Simulation summary

## lead(II) oxide (PbO) (Fm-3m, cubic), ISPIN = 1
DFT-r2SCAN results
volume: 17.7 Å³/atom
observed: PbO (P4/nmm): volume = 19.64 Å³/atom (2 K, diffraction)

## BaSrBiSbO6 (P-1)
DFT-r2SCAN results
highest polar longitudinal frequency: 659 cm-1

## W2MoTe4S2 (P3m1)
DFT-HSE06 results
computed band gap: 0.00 eV

## TiRu(111) (Pm-3m) deposited on Bi2Se3(0001) (R-3m)
r2SCAN+rVV10 with HSE06 band edges results
remark: this method failed a lab check: a barrier's change between two metals on one substrate
hole barrier: 1.27 eV

## PdPt2Zn3 (P4/mmm, tetragonal)
PBEsol with spin–orbit coupling results
plasma energy: 6.9 eV
root mean square Fermi speed: 1.07 ×10⁶ m/s
states of both spins at Fermi level: 0.22 per eV per atom
electron phonon coupling lambda: 0.16
transport electron phonon coupling: 0.16
phonon energy below which half of the transport coupling lies: 12 meV

## Ta4GaC2As (P-6m2, hexagonal)
DFT-r2SCAN results
absorption of a small sphere in water (400 to 700 nm): 12 μm²/μm³
absorption of a small sphere in water (700 to 1350 nm): 5.7 μm²/μm³

## vanadium diselenide (VSe2) (R3m, rhombohedral)
r2SCAN+D3(BJ) results
lowest optical phonon at the zone centre (negative if imaginary): 129.6 cm⁻¹

## CoAl(110) (Pm-3m) deposited on TiSi2(010) (Fddd), lattice match 3
r2SCAN+rVV10 results
work of separation: 3.35 J/m²
shortest distance across: 2.13 Å
contact potential: 0.629 eV

## AlCu7 (P2/m, monoclinic)
DFT (LDA) results
density of states within about 0.2 eV of the Fermi level: 0.285 states/eV per atom

## Mn2GaC (R3m, rhombohedral)
DFT-r2SCAN results
field gradient Vzz (Ga): -9.00 ×10²¹ V/m²
field gradient's asymmetry (Ga): 0.00
quadrupole coupling size (Ga): 37.2 MHz
highest NQR line (Ga): 18.6 MHz
field gradient Vzz (C): 0.52 ×10²¹ V/m²
field gradient's asymmetry (C): 0.00

## Ga4NP3 (P3m1, trigonal)
MACE-MPA-0 (machine-learned potential) results
formation energy: -0.29 eV/atom

## Ag4Ir3Re(SO4)8 (P-1, triclinic)
DFT-r2SCAN results
volume: 12.7 Å³/atom